At the PBEsol+SOC level, FrLi3S2 in P-3m1 (+2% biaxial strain in the (10-10) plane) shows a calculated direct band gap of 2.646 eV.
According to GGA-PBEsol, In2CuAg3 in Pm has an atomic volume of 17.4 Å³/atom.
According to HSE, Eu2ThH8 in Immm has a calculated smallest direct gap of 1.25 eV.
At the r²SCAN level, Sc substituting for Nb (site 2 of 2) in Nb2C in Pnma (1 in 16) shows a DOS within ~0.4 eV of EF of 0.501 states/eV per atom.
According to r²SCAN, GaCuBa2 in P2_1/m has a Ga 4p orbital occupancy per atom of 3.4 and an occupied Ga 4p band center relative to the Fermi level of -1.27 eV.
At the r²SCAN+U level, NiIrO4 in P2/c shows an energy above the hull (EAH) of 39 meV atom⁻¹, a crystallographic density Dx of 8.46 g/cm3 and an E_form (SOC) of -0.977 eV/atom.
At the r²SCAN with HSE06 band edges level, O vacancy in clinopyroxene CaZnGe2O6 in C2/c (site 8f at 0.14 0.26 0.66) (remark: further charges may be stable) shows a charge-state transition level (2+/0) referenced to the VBM of 2.40 eV and a charge-state transition level (2+/0) under the CBM of 2.10 eV.
According to r²SCAN+rVV10 shifted to the HSE06 gap, InMnAgTe3 in Cm has a calculated absorption onset relative to the band gap of 0.17 eV, a direct absorption edge (α = 10 μm⁻¹) of 2.11 eV, a coefficient of direct absorption for 589 nm light of 9.7 per μm and an ideal solar cell efficiency for a 0.5 μm thick absorber with direct absorption only of 29.2 %.
At the DFT-LDA level, the point defect Mg_In in GaInSe3 in P2_1/m (substitution level 1/8) (remark: doubtful: it includes the strain energy of another functional's geometry) shows an energy of substitution of -0.78 eV.
According to r²SCAN+U shifted to the HSE06 gap, WFeMg2O6 in P2_1/c has a calculated absorption onset relative to the band gap of 0.11 eV, a direct absorption edge (α = 10 μm⁻¹) of 3.44 eV, a coefficient of direct absorption for 589 nm light of 0.00 per μm and an ideal solar cell efficiency for a 0.5 μm thick absorber with direct absorption only of 13.3 %.
At the revPBE level, LaPO4 in P21/c shows an a of 6.574 angstrom, a b of 7.227 angstrom, a unit-cell parameter c of 8.399 angstrom and a β of 125.46 deg. As measured, it has a = 6.839, b = 7.075, c = 6.508 Å (monazite, P21/n setting, powder XRD, on the paper's own axes).
At the r²SCAN level, LaB2C2 in P4/mbm shows an interband ε2 at 0.5 eV of 15, an interband ε2 at 0.75 eV of 3.2, an interband ε2 at 1 eV of 1.9, an interband ε2 at 1.25 eV of 4.5, an interband ε2 at 1.5 eV of 2.9 and an interband ε2 at 2 eV of 5.9.